DFT results

Compound	Symmetry	System	Functional	Remark	Result	experimental value
Sc2Cs3Cl9	R-3c	-	r2SCAN+rVV10	without LO-TO splitting	ω_max(Γ) 353 cm-1	-
BiPbBa2O6	Fm-3m	-	r2SCAN	-	mass per unit volume 8.04 g/cc; signed distance to the hull of all other phases (positive above) 11 meV per atom; energy of cohesion 4.57 eV atom⁻¹; N(EF) 0.08 per eV per atom	-
matlockite lead chlorofluoride	-	-	AFQMC on cohesion (against r2SCAN)	-	AFQMC correction to E_coh 0.13 eV atom⁻¹	-
3R-AgNiO2	R-3m	double counting: following, kelvin: 600	PBEsol+DMFT at 600 K	-	magnetic-ion share of the DMFT DOS at the gap edge where that share is smaller (0 if gapless or if a wide band sets the gap) 0.0 %	-
rock-salt CsBr	Fm-3m	-	r2SCAN	-	calculated band gap 4.91 eV	CsBr (Pm-3m): band gap = 7.18 eV
Mg7H4P6O24	P-1	-	r2SCAN	-	volume per atom 10.2 Å³ per atom	volume = 10.16 Å³/atom (296 K, diffraction)
Zr2NH2	P-3m1	-	r2SCAN+rVV10	-	mass per unit volume 6.47 g/cc; signed distance to the hull of all other phases (positive above) -6 meV per atom; energy of cohesion 5.49 eV atom⁻¹; N(EF) 0.33 per eV per atom	-
RhRuSb2	P21	-	r2SCAN	-	volume per atom 18.0 Å³ per atom	-
BiBaF6	R-3	start: HSE06	GW (G₀W₀@HSE06)	-	calculated band gap 3.53 eV	-
RbBF4	P42/nmc	-	r2SCAN	-	volume per atom 15.7 Å³ per atom	RbBF4 (Pnma): volume = 15.61 Å³/atom (diffraction)
tetragonal barium peroxide	-	at 7.5 GPa	r2SCAN	-	directional harmonic mean hole mass ⟨1/mh*⟩⁻¹ 2.921 m0	-
Nb3Th2KO12	C2/c	-	r2SCAN	-	formation energy from the elements -3.29 eV atom⁻¹	-
Fe2AgKTe4	P2	-	r2SCAN+rVV10	-	volume per atom 32.9 Å³ per atom	-
boron subarsenide (B6As)	-	-	PBEsol	without LO-TO splitting	ω_max(Γ) 1018 cm-1	-
Cu_(1−x)In_x (x = 0.185%) with 57 nm crystallites and Σ5(310) grain boundaries	-	-	PBE activation and segregation energies in a Korhonen-type stress, solute and void model	-	log₁₀(tf/h) 3.57	-
NbTiCN(11-20) surface	P3m1	4.4 Å film	PBEsol	-	E_surf 2.72 J/m2	-
wurtzite zinc oxide	-	-2% uniaxial strain along [0001]	GLLB-SC	-	calculated Eg (direct) 2.371 eV	unstrained ZnO (P63mc): band gap = 3.44 eV (0 K, direct)
PtIr6B3	R3m	-	PET-MAD, harmonic, on a structure that the potential relaxed and DFT didn't	-	minimum optical mode frequency at Γ from a machine-learning force field (MLFF, imaginary modes negative) -29 cm-1; maximum phonon frequency at Γ from a machine-learned interatomic potential (no NAC) 653 cm-1; phonon ω_min over cell-doubling q (ML potential, < 0 if imaginary) -29 cm-1; frequency of the most unstable phonon mode with a machine-learned interatomic potential (negative, or 0 if all modes are stable) -29 cm-1; MLIP maximum phonon frequency 653 cm-1	-
ordered ZnSn0.5Ge0.5O3	R3	+0.75% biaxial strain in the (0001) plane	PBEsol	-	calculated band gap 1.75 eV	-
CoMgSr3O6	R-3c	u: 6.0, double counting: following, kelvin: 600	PBEsol+DMFT at 600 K with U = 6 eV, paramagnetic	-	paramagnetic DMFT band gap 0.6 eV; largest long-time local moment (z component, paramagnetic DMFT) 1.0 μ_B; largest instantaneous local magnetic moment along one axis from DMFT 1.55 μ_B	-
Fe2MgTeCl4	C2	-	r2SCAN+U+rVV10	-	magnetic moment per atom 0.00 μB/atom	-
face-centered cubic palladium	-	at 15 GPa	PBEsol	-	dimensionless electron–phonon coupling λel-ph 0.308; electronic mean free path ℓ at 300 K 9.069 nm	-
BiGeSBr3	P3m1	-	r2SCAN+D4	-	mass per unit volume 5.11 g/cc; signed distance to the hull of all other phases (positive above) 75 meV per atom	-
BaZn5P4	R3m	-	HSE06	-	calculated minimum direct band gap 0.66 eV	-